* Au4Ge2U (Cmmm): DFT (r2SCAN) atomic volume 19.4 Å3/atom
* Fe4GaIr5 (P4/mmm): DFT (r2SCAN) log-log slope of magnetic moment versus volume 0.43, K 254 GPa
* Ce2Rb3Te6Y (C2/m), T/K = 600: r2SCAN+rVV10 phononic part of the thermal conductivity for heat flow along the crystallographic a axis 1.4 W/m-K, b-axis lattice thermal conductivity 1.2 W/m-K, lattice thermal conductivity along the c axis 0.93 W/m-K
* AgBiF6Tl2 (C2/m): DFT (r2SCAN) E above hull 61 meV per atom, cohesion energy 3.46 eV per atom, density ρ 7.39 g/cc, formation enthalpy with spin-orbit coupling -1.900 eV per atom
* BaHgO7P2 (P-1): DFT (r2SCAN) E above hull 0.0 meV per atom, cohesion energy 5.03 eV per atom, density ρ 5.53 g/cc, formation enthalpy with spin-orbit coupling -2.372 eV per atom
* N8Si5Sr2 (Pmn21), T/K = 600: DFT (r2SCAN) median mean free path of heat carriers 1.7 nm, thermal-conductivity-weighted median phonon group velocity 2.6 km/s, κ-weighted median phonon relaxation time 0.71 ps
* TaNiRuIr (Pmmm), neutral Ru vacancy, Ru-rich: DFT (r2SCAN) formation energy before relaxation 2.17 eV, change in total magnetic moment 0.0 μB
* La3Ga4Cl (I4/mcm), holes: r2SCAN + SOC (remark: The undoped crystal's own electrons and holes change the coefficient by 10 μV/K or more up to 10²¹ per cm³ at 300 K, up to 10²¹ at 600 K and up to 10²¹ at 900 K, and the second set's often at heavier doping and lower temperature too. Those values, of which some even have their sign reversed, hang on the overlap, and on giving electrons and holes the same relaxation time. r2SCAN can close a real gap. HSE06 gives these bands no gap) (S²σ/τ)_max at T = 900 K 0.10 ×10¹⁰ W/(m K² s)
* TiSi2 (111) [Fddd]/tetragonal SnO2 (110) Schottky contact: r2SCAN+rVV10 with HSE06 band edges (remark: this method failed a lab check: a barrier's change between two metals on one substrate) electron Schottky barrier -0.253 eV, hole Schottky barrier 3.11 eV
* a-Ge14Te46Se40: r2SCAN+rVV10 (remark: a learned potential made the glass) site-averaged Ge Born charge 2.56 e, site-averaged Se Born charge -1.29 e, site-averaged Te Born charge 0.34 e
* BrScTe (Pmmn): DFT (r2SCAN) magnetic moment per atom 0.00 μB/atom
* AuMoPt2 (P4/mmm): DFT (r2SCAN) asymmetry parameter η of the Mo EFG tensor 0.00
* BiPd2Sc (Fm-3m): DFT (r2SCAN) (remark: elastically unstable) density ρ 10.3 g/cc
* CaCu4Sc (F-43m): DFT (r2SCAN) shortest Cu–Cu distance 2.55 Å, nearest-neighbour bond length d(Ca–Cu) 3.00 Å, nearest-neighbour bond length d(Sc–Cu) 3.00 Å
* LaN5Si3 (P212121): DFT (r2SCAN) high-frequency dielectric constant ε_∞ 4.98, ionic dielectric constant 9.49, refractive index 2.23, Δn 0.014, reflectance in the transparent region below the gap 0.145, α_e 14.5 Å³ per formula unit
* ordered PbHgS1.5Te0.5 (Amm2): hybrid DFT (HSE06) calculated band gap 1.08 eV
* ordered Mg0.5Cd0.5Se0.5S0.5 (P3m1): a hybrid's calculation of manganese's light (HSE06 ΔSCF on r2SCAN+U's structure, scaled to measurement) E_em(Mn²⁺) 2.231 eV
* NaPtTeO6 (P-31c): DFT (r2SCAN) plasma frequency ω_p 0.92 eV, rms electron group velocity at E_F 0.97 ×10⁵ m/s, ρ_0λ product 59.9 ×10⁻¹⁶ Ω m², lowest Drude plasma frequency 0.57 eV, largest principal plasma frequency 1.05 eV, ρ_0λ along the best axis 48.0 ×10⁻¹⁶ Ω m²
* GePbSn2Te4 (Pm): r2SCAN+rVV10 r2SCAN-BTE κ_l ∥ a at room temperature 0.45 W/m-K, lattice thermal cond. κ_latt ∥ b (T = 300 K, r2SCAN, Boltzmann eq.) 1.56 W/m-K, c-axis lattice thermal conductivity at room temperature from the Boltzmann transport equation with r2SCAN 1.03 W/m-K, mean free path above which phonons carry half of the heat at room temperature (Boltzmann transport, r²SCAN) 8.0 nm, average LTC at room temperature excluding isotope scattering, from r2SCAN Boltzmann transport calculations 1.03 W/m-K, four-phonon scattering fraction for heat-carrying modes at room temperature from the Boltzmann transport equation with r2SCAN 17.5 %
* C12H13NOS (P21): r2SCAN+rVV10 2p orbital population per N atom (occupied states) 3.3, occupied N 2p band center relative to the valence band maximum -6.43 eV, 3p orbital population per S atom (occupied states) 4.3, occupied S 3p band center relative to the valence band maximum -1.32 eV
* O8SiSn6 (F-43m): DFT (r2SCAN) (remark: without LO-TO splitting) top zone-centre optical mode 832 cm^-1
* FeRhZr4 (I422): hybrid DFT (HSE06) (remark: doubtful: it includes the strain energy of another functional's geometry) formation energy from the elements -0.18 eV per atom
* Cr2Mo2Te5 (P-1): r2SCAN+rVV10 formation energy from the elements -0.34 eV per atom
* Co2S6Ta9 (P-62m): DFT (r2SCAN) (remark: The state that began with all its spins parallel has lost its moments, and lies 16 meV per spin above this order in r2SCAN, which is far less than parallel spins do in the model. So its spins don't follow the model, and none of these values can be relied on) average spin moment per Co atom including induced moments 0.69 μB